Calculated properties

Ag2InBi3 (Amm2) was studied in DFT (PBEsol), where its volume equals 25.5 Å³ per atom.
Pd9InSn2 (P-3m1) was studied in DFT (PBEsol), where its volume equals 15.7 Å³ per atom.
Cs2SbF8 (C2/m) was studied in r2SCAN meta-GGA, where its volume equals 23.5 Å³ per atom.
Cu3Si (P4/mmm) was studied in r2SCAN meta-GGA, where its volume equals 11.6 Å³ per atom.
V12MoAl3 (Pmmm) was studied in r2SCAN meta-GGA, where its volume equals 13.7 Å³ per atom.
Rb2TaI2Br4 (Fmmm) was studied in r2SCAN+rVV10, where its volume equals 35.2 Å³ per atom.
Ba2MgSeO6 (Fm-3m) was studied in MACE-MPA-0 (machine-learned potential), where its volume equals 13.1 Å³ per atom.
RhNiCuSi (F-43m) was studied in HSE06 hybrid DFT, where its volume equals 11.7 Å³ per atom.
Within r2SCAN+rVV10, AgGa2AsTe2 (I-4m2) is found to have a volume of 27.4 Å³ per atom.
Within r2SCAN+rVV10, ReTe2Cl12 (P-1) (-1.2% uniaxial strain along [001]) is found to have a volume of 26.6 Å³ per atom. In the lab, unstrained ReTe2Cl12 (R-3) shows a volume of 28.20 Å³/atom (diffraction).
perovskite KMgF3 (Pm-3m) was studied in PBEsol, at 300 K with vibrations, on the crystal relaxed again in that, where its volume equals 13.0 Å³ per atom. Experimentally, KMgF3 (Pm-3m) has a volume of 12.70 Å³/atom (diffraction).
ZrTiZn4Al10 (P-1) was studied in r2SCAN meta-GGA, where its volume equals 16.4 Å³ per atom.
Within r2SCAN meta-GGA, Pd2InGa (P21) is found to have a volume of 16.4 Å³ per atom.
Within MS0, BSiSbN4 (R3) is found to have a volume of 14.6 Å³ per atom.
Within r2SCAN meta-GGA, Ti2Fe3Sb2 (R3m) is found to have a volume of 15.2 Å³ per atom.
Within r2SCAN meta-GGA, Ba2PdPt2 (C2/c) is found to have a volume of 25.3 Å³ per atom.
CsMoTcO7 (Cmc21) was studied in r2SCAN+U+rVV10, where its volume equals 15.4 Å³ per atom.
Within r2SCAN+rVV10, PbSe (I41/amd) is found to have a volume of 28.9 Å³ per atom. In experiments on PbSe (Fm-3m), the volume is 28.67 Å³/atom (298 K, diffraction).
Within HSE06 hybrid DFT, Y2ScAlN4 (Pmm2) is found to have a volume of 12.3 Å³ per atom.
zinc blende cadmium telluride (+4.5% [110] uniaxial strain) was studied in r2SCAN+D4, where its volume equals 35.2 Å³ per atom. When unstrained CdTe (F-43m) is measured, the volume is 34.01 Å³/atom (diffraction).
MgTiF6 (magnesium hexafluorotitanate) (Fm-3m) was studied in r2SCAN meta-GGA, where its volume equals 14.2 Å³ per atom.
Ni3Ir2Zn (P-1) was studied in r2SCAN meta-GGA, where its volume equals 12.3 Å³ per atom.
Within r2SCAN meta-GGA, Ce2ONS (P3m1) is found to have a volume of 18.3 Å³ per atom.
Within MACE-MPA-0+D3(BJ) (machine-learned potential), LiZrIrSi (F-43m) is found to have a volume of 14.4 Å³ per atom.